DFT results

Compound & Symmetry & Case & Method & Remark & Result & lab value \\
\hline
wolframite-type nickel tungsten oxide & - & u: 7.1, double counting: following, bands: r2scan, kelvin: 600 & r2SCAN+DMFT at 600 K with U = 7.1 eV & - & magnetic-ion share of the DMFT DOS at the gap edge where that share is smaller (0 if gapless or if a wide band sets the gap) 19 % & - \\
Na contact on InAlAs$_{2}$(110) & - & - & r2SCAN with HSE06 band edges & this method failed a lab check: a barrier's change between two contacts on one III–V crystal; this method failed a lab check: a barrier's change between two nitrides or other such compounds on Si or Ge & p-type Schottky barrier 1.16 eV & - \\
ScRbO$_{2}$ & P6$_{3}$/mmc & at 3 GPa & HSE06 hybrid DFT & - & lowest Γ-point phonon frequency excluding acoustic modes (imaginary reported as negative) 72.16 1/cm & - \\
W$_{2}$Sr$_{5}$N$_{7}$ & P$\bar{1}$ & - & r2SCAN meta-GGA & - & electron effective mass at 14° from the normal to the bc plane 1.3 m₀; m$_{e}$* at 19° from b 1.8 m₀; effective mass of electrons at an angle of 18° to [01$\bar{1}$] 2.5 m₀ & - \\
Ag$_{2}$ScY$_{3}$(110) surface & P4/mmm & 10.1 Å film & HSE06 hybrid DFT & doubtful: it includes the strain energy of another functional's geometry & surface formation energy 1.0 J/m2 & - \\
Bi4V2O11 & P21 & - & r2SCAN meta-GGA & - & formation energy from the elements -1.8 eV per atom & - \\
botallackite (dicopper chloride trihydroxide) & - & (20$\bar{1}$)-oriented surface, terminated by 2 O, with H beneath & r2SCAN+rVV10 & - & shift of the outer O atoms toward the vacuum, relative to the slab midplane -0.02 Å & - \\
Li2C2O2N8·4H2O & P-1 & - & r2SCAN+rVV10 & - & stiffness matrix element C$_{44}$ 14.0 GPa; stiffness matrix element C$_{55}$ 21.2 GPa; stiffness matrix element C$_{66}$ 16.6 GPa; stiffness matrix element C$_{14}$ -2.3 GPa; stiffness matrix element C$_{15}$ -3.9 GPa; stiffness matrix element C$_{16}$ -9.3 GPa & - \\
CdDyCsSe$_{3}$ & Cmcm & - & r2SCAN+rVV10 and r2SCAN & - & hole Fröhlich coupling constant 2.45; binding energy of the hole polaron 50 meV; h⁺ polaron eff. mass 1.2 m₀; average energy of the polar longitudinal-optic modes 20 meV & - \\
Ba3Sr3As4P2 & P-62m & - & r2SCAN+rVV10 & - & r.m.s. amplitude of thermal vibration of P along the c-axis at T = 298 K 0.097 Å; P RMS displacement ⊥ c at 298 K 0.109 Å & - \\
SnS & Imm2 & -1% uniaxial strain along [001] & optB88-vdW & - & volume per atom 26 A^3/atom & unstrained SnS (Pnma): volume 24.54 Å³/atom (diffraction) \\
RhMg$_{2}$Te & Cmcm & - & r2SCAN meta-GGA & - & stiffness matrix element C$_{44}$ 34.7 GPa; stiffness matrix element C$_{55}$ 31.1 GPa; stiffness matrix element C$_{66}$ 42.5 GPa & - \\
NiFe$_{2}$Mn & R$\bar{3}$m & - & HSE06 hybrid DFT & doubtful: it includes the strain energy of another functional's geometry & formation energy from the elements 0.5 eV per atom & - \\
AlNiDy$_{3}$S$_{7}$ & P6$_{3}$ & at 600 K & r2SCAN meta-GGA & - & lattice thermal conductivity along the a axis 0.84 W/(m K); lattice thermal conductivity along the b axis 0.84 W/(m K); lattice thermal conductivity along [001] 1.3 W/(m K) & - \\
AuSc$_{4}$GeC$_{2}$ & P$\bar{6}$m2 & - & r2SCAN meta-GGA & - & volume per atom 17 A^3/atom & - \\
TiSe2 & P63mc & -1.6% biaxial strain in the (0001) plane & r2SCAN meta-GGA & - & theoretical band-gap energy 0.0 eV & unstrained TiSe2 (1T, normal state (1x1x1), P-3m1): band gap 0.07 eV (300 K, earlier equilibrium experiments) \\
Na$_{2}$ZnSiO$_{4}$ (sodium zinc orthosilicate) & Pc & CB electrons & r2SCAN + spin-orbit coupling & - & Seebeck coefficient at 900 K and a carrier concentration of 1e+18 cm⁻³ -530 μV K⁻¹; Seebeck coefficient at 900 K and a carrier concentration of 1e+19 cm⁻³ -334 μV K⁻¹; Seebeck coefficient at 900 K and a carrier concentration of 1e+20 cm⁻³ -152 μV K⁻¹ & - \\
AgPS$_{3}$ & C2/m & silicon incorporated on the phosphorus sublattice ($\mathrm{Si_{P}}$) & the study of a defect (r2SCAN+rVV10, against HSE06's band edges) & - & defect formation energy at mid-gap under the most favorable growth conditions 0.30 eV & - \\
V6RuTl & Pm-3 & - & r2SCAN meta-GGA & - & G 80 GPa; Young's modulus (Y) 211 GPa & - \\
KEuMo$_{2}$O$_{8}$ (potassium europium double molybdate) & P$\bar{1}$ & at 300 K & r2SCAN meta-GGA & - & cubic anharmonicity of the forces at classical thermal amplitudes as a percentage of the harmonic term 15; 100 × τ$_{4ph}$⁻¹/τ$_{total}$⁻¹ for heat-carrying modes 11; percentage contribution of tunneling to thermal conductivity 25 & - \\
kesterite-type ZnAg$_{2}$GeS$_{4}$ & - & sulfur vacancy ($\mathrm{V_{S}}$) & r2SCAN with HSE06 band edges & - & (+/2+) charge transition level above the VBM 0.58 eV; (+/2+) charge transition level below the CBM 1.58 eV; (0/+) charge transition level above the VBM 0.65 eV; (0/+) charge transition level below the CBM 1.51 eV & - \\
BaTe$_{4}$O$_{9}$ & C2/c & - & r2SCAN meta-GGA & - & formation energy from the elements -1.5 eV per atom & - \\
Pb$_{3}$GeSe$_{4}$ & R3m & - & r2SCAN shifted to the HSE06 gap + spin-orbit coupling & - & ordinary refractive index at 589 nm 4.80; c-axis refractive index at 589 nm 4.56 & - \\
V$_{4}$MnCuO$_{12}$ & C2 & - & r2SCAN+U & - & magnetic moment per atom 0.2 Bohr magnetons per atom & - \\
Na2AuAs & Cmcm & start: r²SCAN, carriers: holes & G0W0@r2SCAN, with spin-orbit coupling where it matters, at 300 K & - & G0W0 hole density-of-states effective mass 1.48 m₀ & - \\
KLaTiNbO₆ & F-43m, no. 216 & - & r2SCAN meta-GGA & - & G 102 GPa; Young's modulus (Y) 259 GPa & - \\
PaSc$_{2}$CaS$_{6}$ & R3 & - & r2SCAN shifted to the HSE06 gap & - & theoretical E$_{onset}$ − E$_{g}$ 0.00 eV; threshold energy for direct absorption of 10 per micrometer 2.14 eV; direct-transition absorption coefficient α(589 nm) 0.00 per μm; ideal PCE at 0.5 μm absorber thickness (direct transitions only) 18.3 % & - \\
ZnPdRhY & F$\bar{4}$3m & - & r2SCAN meta-GGA & elastically unstable & stiffness matrix element C$_{11}$ 93.0 GPa; stiffness matrix element C$_{12}$ 145 GPa; stiffness matrix element C$_{44}$ 38.7 GPa & - \\
HgBiSbS$_{4}$ & C2/m & - & r2SCAN+rVV10 & - & effective mass of holes in the a direction 0.37 m₀; effective mass of holes in the b direction 0.45 m₀; m$_{h}$* (⊥ ab plane) 2.7 m₀ & - \\
F$\bar{4}$3m ZnSe(110) grown on Fm$\bar{3}$m CaF$_{2}$(110) & - & - & r2SCAN+rVV10 & - & W$_{sep}$ 0.63 J/m2; shortest interatomic distance across the interface 2.09 Å; dipole potential step across the interface 2.12 eV & - \\
Au2Ga13 & P-1 & - & r2SCAN meta-GGA & - & plasma frequency ω$_{p}$ 5.92 eV; root-mean-square Fermi velocity 8.46 ×10⁵ m/s; ρλ 12.7 ×10⁻¹⁶ Ω m²; smallest principal plasma frequency 4.94 eV; max. plasma freq. 6.65 eV; product of bulk resistivity and mean free path (ρ$_{0λ}$) along the optimal axis 10.5 ×10⁻¹⁶ Ω m² & - \\
TiFeN$_{2}$ & R$\bar{3}$m & - & r2SCAN meta-GGA & - & volume per atom 10 A^3/atom & - \\